Calculated properties

LiClO4 (lithium perchlorate) [Pnma] by HSE06+D3 => E_form -0.63 eV per atom [experiment: formation enthalpy -381 kJ/mol, or -0.6581 eV/atom (298.15 K, evaluated thermochemical table)]
Ca2Pt2Zn [Immm] by hybrid DFT (HSE06) => E_form -0.94 eV per atom
NiAs-type SnCu by MS2 => E_form -0.10 eV per atom
Mn2Rh [Pnma] by DFT (r2SCAN) => E_form -0.39 eV per atom